DFT results

[r2SCAN+U] TiNiLa₂O₆ in P2₁/c: maximum local magnetic moment = 1.64 μ_B, volume magnetization μ0M = 0.00 T, energetic preference for ferromagnetism over the lowest-lying alternative ordering = -72 meV per magnetic atom; vs experiment: ordered moment 2.05 μB (for Ni, 1.5 K, neutron powder diffraction)